DFT results

According to r²SCAN, CaH2P2O7 in C2/c, monoclinic has an elastic constant (C44) of 41.5 GPa, an elastic constant (C55) of 42.1 GPa, an elastic constant (C66) of 27.3 GPa, an elastic constant (C15) of -37.0 GPa, an elastic constant (C25) of 4.1 GPa and an elastic constant (C35) of -7.0 GPa. At the r2SCAN with HSE06 band edges level, Si on V's site in Ag2VO2(AsO4) in P-1 shows a unpaired electrons (charge +1) of 0.00, a unpaired electrons (charge 0) of 1 and a unpaired electrons (charge -1) of 0.00. According to r²SCAN, SrTl2 in P63/mmc, hexagonal has a mean Bader charge (Sr) of 1.36 e and a mean Bader charge (Tl) of -0.68 e. According to r²SCAN, PrCuAl3 in I4mm, tetragonal has an interband ε2 (0.5 eV) of 43, an interband ε2 (0.75 eV) of 34, an interband ε2 (1 eV) of 29, an interband ε2 (1.25 eV) of 34, an interband ε2 (1.5 eV) of 29 and an interband ε2 (2 eV) of 27. According to r2SCAN with HSE06 band edges, an Al atom occupying a Mg lattice site in Mg4Sb2O9 in P-3c1, trigonal (Wyckoff 4d, x = 1/3, y = 2/3, z = 0.02, chemical potentials most favourable to this defect) (remark: further charges may be stable) has a formation energy with Fermi level at valence band top (charge +1) of -2.44 eV. According to r²SCAN, sulphohalite (Na6(SO4)2ClF) (absolute temperature 300 K) has a median free path (heat carriers) of 5.6 nm and a median speed (heat carriers) of 3.0 km/s. According to Boltzmann equation in PET-MAD, on a structure that the potential relaxed and DFT didn't, with La's mass set to 89, LaRhO3 in Cmcm, orthorhombic (temperature: 300, mass of: La, mass: 89.0) has a share of the lattice thermal conductivity that is tunnelling between modes at 300 K by the Boltzmann equation in a learned potential, with one element's mass changed of 1.52 %, a share of the heat-carrying phonons' scattering that is by four-phonon collisions at 300 K by the Boltzmann equation in a learned potential, with one element's mass changed of 4.3 %, a free path beyond which half of the heat is carried at 300 K by the Boltzmann equation in a learned potential, with one element's mass changed of 39.5 nm, a lattice thermal conductivity along a at 300 K by the Boltzmann equation in a learned potential, with one element's mass changed of 24.44 W/(m K), a lattice thermal conductivity along b at 300 K by the Boltzmann equation in a learned potential, with one element's mass changed of 13.11 W/(m K) and a lattice thermal conductivity along c at 300 K by the Boltzmann equation in a learned potential, with one element's mass changed of 18.07 W/(m K). According to MACE-MPA-0 (machine-learned potential), Cu3Sn in I4/mmm, tetragonal has a volume of 14.4 Å³ per atom. As measured, Cu3Sn (Cmcm) has a volume of 14.29 Å³/atom (293 K, diffraction). According to r²SCAN, LiGd2IrO6 in P21/c has an electrons per atom (filled shells, O 2p) of 4.9 and a band centre from the Fermi level (filled shells, O 2p) of -3.67 eV. At the r²SCAN level, a (010)-oriented surface of Mn2Ir in Cmcm, orthorhombic (top layer Mn, then Ir) shows a work function of 4.42 eV. According to r2SCAN+U, V4O3F9 in P1, triclinic has an effective density of valence states at 300 K of 3.5e+20 per cm³, a distance to the next valence band of its spin of 0.08 eV and a distance to the valence top of the other spin of 0.09 eV. At the r2SCAN+SOC level, K2BaZn2O4 in C2/m, monoclinic shows a valence spin splitting of 0.00 meV, a valence spin splitting coefficient α of 0.00 eV Å, a conduction spin splitting of 0.00 meV and a conduction spin splitting coefficient α of 0.00 eV Å.